First-principles data

According to GGA-PBEsol, CuCdGaS3 in Cm (+3% biaxial strain in the (001) plane, other dimensions held) (remark: without LO-TO splitting) has a maximum zone-center phonon frequency (no LO-TO splitting) of 343 cm^-1.
According to GGA-PBEsol, YRh4Ga2Al in R-3m has an atomic volume of 14.8 A^3/atom.
At the PET-OMat-S (machine-learned potential) level, La2Co2O3S2 in I4/mmm (remark: not the ground state) shows an elastic stiffness constant C44 of 34.84 GPa, a VRH Poisson's ratio of 0.276, a polycrystalline P-wave velocity of 4.907 km s⁻¹, a transverse elastic wave velocity in the polycrystal of 2.729 km s⁻¹ and an elastic-constant Debye temperature T_D of 356.7 K.
According to r²SCAN, MnAlSi in Pnma has a phonon contribution to the Helmholtz free energy (T = 50 K) of 59 meV/atom, a phonon contribution to the Helmholtz free energy (T = 100 K) of 58 meV/atom, a phonon contribution to the Helmholtz free energy (T = 200 K) of 52 meV/atom, a phonon contribution to the Helmholtz free energy (T = 298 K) of 37 meV/atom, a phonon contribution to the Helmholtz free energy (T = 600 K) of -46 meV/atom and a phonon contribution to the Helmholtz free energy (T = 1000 K) of -214 meV/atom.
According to PET-MAD-S 1.6 (machine-learned potential), ScZrSi2P2 in P4mm has a lowest optical phonon frequency at Γ (imaginary shown as negative) of 108.2 cm^-1.
At the GGA-PBEsol level, TiRuAl2 in P4/mmm shows a mean density of states in a window of roughly ±0.2 eV centred on E_F of 0.930 states/eV per atom, a mean carrier speed at the Fermi energy of 3.118 10⁵ m/s, a Voigt–Reuss–Hill shear modulus of 85.67 GPa, a Young's modulus (Voigt–Reuss–Hill average) of 215.8 GPa, an elastic stiffness constant C11 of 257.0 GPa and an elastic stiffness constant C12 of 96.75 GPa.
At the r²SCAN+rVV10 shifted to the HSE06 gap level, C4H16I4N2O2Sn in P21/c shows a computed E_onset − E_g of 0.02 eV, a lowest photon energy with direct absorption coefficient α_dir ≥ 10 μm⁻¹ of 2.20 eV, an α_direct at λ = 589 nm of 9.4 per μm and a theoretical maximum power conversion efficiency of a 0.5 μm thick solar cell from direct absorption of 30.2 %.
At the r²SCAN level, Ba(N3)2 in P2_1/m shows an effective electron mass in the a direction of 0.80 m_e, an effective electron mass in the b direction of 1.2 m_e and a m_e* (⊥ ab) of 15 m_e.
According to r²SCAN, Li7SbO6 in P1 has an atomic volume of 9.0 A^3/atom. As measured, Li7SbO6 (R3) has a volume of 9.05 Å³/atom (diffraction).
At the r²SCAN+rVV10 with HSE06 band edges level, a hexagonal AgCoO2 (10-10)/2H-AgAlO2 (10-10) stack shows a hole barrier from AgCoO2 into AgAlO2 of 0.00 eV and an electron barrier from AgAlO2 into AgCoO2 of -0.08 eV.
According to HSE06, interstitial O in Bi2Ti2O7 in C2/m (remark: further charges may be stable) has a (0/2-) transition level above the valence band of 1.05 eV and a (0/2-) transition level below the conduction band of 2.80 eV.
At the r²SCAN level, Al(AsF6)F2 in P-1 shows a net spin moment of 0.00 Bohr magnetons per atom.
According to an estimate of Ce³⁺'s light (r²SCAN+U ΔSCF and a learned potential's force constants, scaled to measurement), Y2AlSiO5N in C2 has a predicted energy of the 5d–4f luminescence of Ce³⁺ of 3.18 eV.
At the r²SCAN level, a Co2FeSi(110) slab in Fm-3m (remark: on (110), next to Fe) shows an energy barrier for H2 dissociation from the molecularly adsorbed state (r²SCAN) of 0.09 eV and a r2SCAN transition-state energy for H2 dissociation of -0.06 eV.
According to AM05+U, TiO in P-62m has an atomic volume of 10.6 A^3/atom. In experiments on TiO (Fm-3m), the volume is 9.89 Å³/atom (diffraction).
At the r²SCAN+rVV10 level, PtF4 in P2/c shows a phonon contribution to the Helmholtz free energy (T = 50 K) of 59 meV/atom, a phonon contribution to the Helmholtz free energy (T = 100 K) of 56 meV/atom, a phonon contribution to the Helmholtz free energy (T = 200 K) of 43 meV/atom, a phonon contribution to the Helmholtz free energy (T = 298 K) of 21 meV/atom, a phonon contribution to the Helmholtz free energy (T = 600 K) of -81 meV/atom and a phonon contribution to the Helmholtz free energy (T = 1000 K) of -272 meV/atom.
At the r²SCAN level, Fe4Ni7Pd in P-1 shows a net spin moment of 1.44 Bohr magnetons per atom.
At the r²SCAN with HSE06 band edges level, Mg_Cu in Cu2HgSiTeS3 in Cm (growth conditions most conducive to defect formation) shows a formation energy for E_F in the middle of the band gap of 0.58 eV.
At the r²SCAN+rVV10 level, PuO2(SeO3) in P2_1/m shows a computed band-gap energy of 1.38 eV.
According to r²SCAN+rVV10, Mo_W in WAl3 in Pmm2 (site fraction 1/8) has a mean density of states in a window of roughly ±0.4 eV centred on E_F of 0.317 states/eV per atom.
At the r²SCAN+rVV10 level, AgTa4Te8 in R-3m shows a plasma frequency of 2.68 eV, an RMS Fermi velocity of 3.51 ×10⁵ m/s, a ρ_0λ product of 26.0 ×10⁻¹⁶ Ω m², a lowest Drude plasma frequency of 1.37 eV, a largest principal plasma frequency of 3.13 eV and a resistivity–mean free path product along the best axis of 19.8 ×10⁻¹⁶ Ω m².
At the r²SCAN+U level, La2CoMnO6 in P21/c shows a computed band-gap energy of 1.58 eV.
According to HSE06, the Y 3d5/2 core level of Chevrel-phase YMo6S8 in R-3 has a Fermi-level-referenced binding energy (BE) of 156.63 eV.
According to r²SCAN with HSE06 band edges, Au_In in ZnInGaO4 in R3m has a (2+/+) double donor level above the valence band of 1.30 eV, a (2+/+) double donor level below the conduction band of 1.71 eV, a (+/0) donor level above the valence band of 1.73 eV, a donor ionization energy (+/0) of 1.28 eV, an acceptor ionization energy (0/-) of 2.82 eV and a (0/-) acceptor level below the conduction band of 0.19 eV.
At the r²SCAN level, TaNb2Ru5 in Pbam shows an average Bader volume of Ta of 12.5 Å3, an average Bader volume of Nb of 12.4 Å3 and an average Bader volume of Ru of 16.9 Å3.
According to r²SCAN with HSE06 band edges, Va_Si in La2Ti2SiO9 in C2/m (growth conditions most conducive to defect formation) has a formation energy at the VBM for charge state +3 of 0.30 eV, a formation energy at the VBM for charge state +2 of 1.24 eV, a formation energy at the VBM for charge state +1 of 2.61 eV, a formation energy at the VBM for charge state 0 of 4.24 eV and a formation energy at the VBM for charge state -1 of 6.19 eV.
At the evGW0@r²SCAN level, Ba2HfOS3 in Immm (biaxial ε_∥ = -0.5%, (001) plane) shows a computed direct band gap of 3.177 eV.
According to PET-OMat-S (machine-learned potential), RbLiCrO4 in P6_3 has an atomic volume of 17.2 A^3/atom. Experimentally, it has a volume of 16.92 Å³/atom (diffraction).
At the r²SCAN level, LaNpO5 in C2/c shows an atomic volume of 17.0 A^3/atom.
At the r²SCAN level, Sr3P4O13 in P-1 shows a stiffness coefficient c44 of 39.3 GPa, a stiffness coefficient c55 of 38.6 GPa, a stiffness coefficient c66 of 29.3 GPa, a stiffness coefficient c14 of 4.5 GPa, a stiffness coefficient c15 of -1.6 GPa and a stiffness coefficient c16 of -0.7 GPa.
According to r²SCAN, BaAg2AlF8 in P-1 has an incompressibility of 49 GPa.
At the r²SCAN shifted to the HSE06 gap + SOC level, YBi3S6 in P2_1/m shows a computed E_onset − E_g of 0.27 eV, a lowest photon energy with direct absorption coefficient α_dir ≥ 10 μm⁻¹ of 2.08 eV, an α_direct at λ = 589 nm of 11 per μm and a theoretical maximum power conversion efficiency of a 0.5 μm thick solar cell from direct absorption of 25.0 %.